## amorphous C90B5N5 at 3.092 g/cm³
r2SCAN+rVV10 results
remark: a learned potential made the glass
harmonic heat capacity (100 K): 0.0559 J/(g K)
harmonic heat capacity (150 K): 0.165 J/(g K)
harmonic heat capacity (200 K): 0.316 J/(g K)
harmonic heat capacity (250 K): 0.488 J/(g K)
harmonic heat capacity (300 K): 0.663 J/(g K)
harmonic heat capacity (400 K): 0.978 J/(g K)

## CdSnAsP (Cc), element: Sn
harmonic phonons in HSE06 (as a correction to r2SCAN's) results
lowest optical phonon at Γ (negative if imaginary) by HSE06: 54 cm⁻¹
highest phonon at Γ without the LO shift by HSE06: 339 cm⁻¹
lowest phonon among the waves that double the cell (negative if imaginary) by HSE06: 44 cm⁻¹
most imaginary phonon (negative, or 0 if there is none) by HSE06: 0 cm⁻¹
top of the phonon spectrum by HSE06: 351 cm⁻¹
mean phonon frequency by HSE06: 173 cm⁻¹

## marcasite-type RuP2 (Pnnm)
r²SCAN results
electron Frohlich coupling: 0.327
electron polaron binding: 16 meV
electron polaron mass: 0.75 m_e
mean longitudinal polar phonon: 48 meV

## K4Zn7Sn6Sb10 (P-4)
HSE06 results
magnetic moment: 0.00 μB per atom

## CH4MoN2O4 (P2/c)
HSE06 results
theoretical least direct gap: 4.36 eV
theoretical band gap with spin-orbit coupling: 4.22 eV

## YbCN2 (Pnma)
r2SCAN shifted to the HSE06 gap results
theoretical onset above band gap: 0.14 eV
onset of direct absorption at 10 per μm: 2.68 eV
direct absorption at 589 nm: 0.00 per μm
efficiency of an ideal solar cell 0.5 μm thick by direct absorption: 10.6 %

## BaCdPF (P4/nmm), electron transport
HSE06 + SOC results
Seebeck coefficient at 600 K (doping 1e+18 per cm³): -463 μV/K
Seebeck coefficient at 600 K (doping 1e+19 per cm³): -269 μV/K
Seebeck coefficient at 600 K (doping 1e+20 per cm³): -106 μV/K

## RbNdMo2O8 (Pbcn), interstitial H, in the growth that favours it most
r2SCAN with HSE06 band edges results
formation energy with Fermi level in mid gap: 0.41 eV

## Mg2RuGa3 (R-3m)
PET-OMat-S (machine-learned potential) results
lowest optical phonon at the zone centre (negative if imaginary): 34.54 cm⁻¹

## strontium plumbate (R-3)
SevenNet-0 (machine-learned potential) results
formation energy: -1.79 eV per atom
experimental value: SrPbO3 (Pnma): formation enthalpy -949.4 kJ/mol (powder, 298.15 K, isoperibol solution calorimetry in 6M HCl)

## layered hexagonal MgMoN2, 12 GPa
PET-OMAD-S (machine-learned potential) results
remark: without LO-TO splitting
highest zone-center phonon: 832 cm⁻¹

## ordered Hf2.5Ti0.5In2 (P4/mmm)
r²SCAN results
plasma frequency: 3.98 eV
rms Fermi velocity: 4.07 ×10⁵ m/s
resistivity times mean free path: 14.2 ×10⁻¹⁶ Ω m²
lowest plasma frequency: 1.79 eV
highest plasma frequency: 4.71 eV
resistivity times mean free path along best axis: 10.2 ×10⁻¹⁶ Ω m²